1. TiPoO4 (No. 4): r²SCANh magnetic moment per atom 0.0 μB/atom
2. CsCl-type NpAs: HSE06 magnetic moment per atom 2.0 μB/atom
3. lawrencite (FeCl2): r²SCAN+D3 (remark: D3 may have made this false; in its own antiferromagnetic order) magnetic moment per atom 0.0 μB/atom [experiment: saturation moment per atom = 1.467 μB (single crystal, in a saturating field, 4.2 K, saturation magnetisation above the metamagnetic transition)]
4. V2Rh3Si (No. 65): r²SCAN magnetic moment per atom 0.1 μB/atom
5. EuRe2O8 (No. 164): r²SCAN+rVV10 magnetic moment per atom 0.6 μB/atom
6. PdTiTe4 (No. 10): r²SCAN+rVV10 magnetic moment per atom 0.0 μB/atom
7. CaCo2O6 (No. 162), at the lattice parameters of CaIr2O6: PBEsol magnetic moment per atom 0.4 μB/atom
8. Ti7C3 (No. 166): r²SCAN magnetic moment per atom 0.0 μB/atom
9. ordered ZnTe0.5S0.5 (No. 92): r²SCAN+rVV10 magnetic moment per atom 0.0 μB/atom
10. YZrAl2 (No. 47): r²SCAN magnetic moment per atom 0.0 μB/atom
11. PbBi2Te2Se2 (R-3m): HSE06+D3 magnetic moment per atom 0.0 μB/atom
12. ZrCoH3 (No. 63): r²SCAN magnetic moment per atom 0.0 μB/atom
13. La2Cu2O5 (No. 9): r²SCAN+U magnetic moment per atom 0.0 μB/atom
14. SrInRhO4 (No. 13): r²SCAN magnetic moment per atom 0.0 μB/atom
15. KYPdCl6 (P312): r²SCAN+rVV10 magnetic moment per atom 0.0 μB/atom
16. Tl3Cu2MgF9 (No. 123): r²SCAN magnetic moment per atom 0.1 μB/atom